Calculated properties

LaZnSn$_2$ (space group P4/nmm) by r²SCAN -> E$_f$ -0.55 eV atom⁻¹
Al(OH)3 (space group R-3c) by r2SCAN+rVV10 -> cell volume per atom 7.3 Å^3/atom; vs experiment: Al(OH)3 (P21/c): volume 7.54 Å³/atom (diffraction)
Cs$_3$AlO$_3$ (space group C2/m) by r2SCAN+rVV10 -> cell volume per atom 22.2 Å^3/atom
CsBaCl$_3$ (space group Pnma) by GGA-PBE -> cell volume per atom 36.4 Å^3/atom
LiRuWO$_6$ (space group P-42$_1$m) by r2SCAN+U -> energy above the lowest-energy combination of other phases 15 meV/atom
Cs$_2$Cu$_3$O$_4$ (space group R-3m) by r²SCAN -> mass per unit volume 5.25 g/cc, energy above the lowest-energy combination of other phases 44 meV/atom, cohesion energy 3.70 eV atom⁻¹
ScO(CO$_2$)(OH) (space group C2/m) by r²SCAN -> calculated bandgap 2.00 eV
RbCuBr$_4$ (space group C2/c) by r2SCAN+rVV10 -> mass per unit volume 4.20 g/cc, energy above the lowest-energy combination of other phases 53 meV/atom, cohesion energy 2.67 eV atom⁻¹
MnSiO3 (space group P21/c), double counting: following, kelvin: 600 by PBEsol+DMFT at 600 K, paramagnetic -> paramagnetic bandgap E$_g$ calculated with DMFT 4.6 eV, largest persistent on-site moment along one axis in the paramagnetic DMFT solution 4.9 Bohr magnetons, maximum instantaneous local moment along a single axis (DMFT) 4.88 Bohr magnetons
NaClO$_2$ (space group C2/c) by HSE06 -> calculated min. direct gap 4.30 eV
As2Se2S (space group C2/m) by rev-vdW-DF2 -> cell volume per atom 23.2 Å^3/atom
Ra$_2$LuSbO$_6$ (space group Fm-3m) by r²SCAN -> electron DOS mass 0.33 m_e, electron effective mass in the lightest direction 0.34 m_e, electron effective mass in the heaviest direction 0.34 m_e, energy separation to the next conduction band at the CBM 1.93 eV, density of states effective mass of holes m$_{dh}$ 12.87 m_e, smallest principal effective mass of holes 2.89 m_e
LiIn2SbS2 (space group I-4m2), gap: HSE06, wavelength: 589, thickness: 500 by r2SCAN with independent particles and HSE06's gap, at long wavelengths -> static refractive index in the independent-particle approximation 2.81, long-wavelength birefringence in the independent-particle approximation 0.090
rhombohedral CrCl3 (space group R-3), u: 6.4, double counting: following, kelvin: 600 by PBEsol+DMFT at 600 K with U = 6.4 eV -> percentage of magnetic-ion-derived states at the poorer edge of the DMFT gap E$_g$, reported as 0 if E$_g$ is zero or set by a wide band 69 %
AgCuRu (space group P3m1) by r²SCAN (remark: without LO-TO splitting) -> highest optical phonon frequency at Γ 228 cm-1
KO$_3$Cl phase II (space group R3m) by GGA-PBEsol -> cell volume per atom 16.2 Å^3/atom; vs experiment: KO3Cl (P21/m): volume 17.05 Å³/atom (diffraction)